First-principles data

| formula | method | K$_{HSE06}$ [GPa] | G$_{HSE06}$ [GPa] | HSE06 Young's modulus [GPa] | measured |
|---|---|---|---|---|---|
| cubic BAs | HSE06 hybrid DFT | 146 | 139 | 317 | bulk modulus = 148 GPa (zinc blende), shear modulus = 128 GPa (zincblende, single crystal, averaged), Young's modulus = 388 GPa (cubic, single crystal) |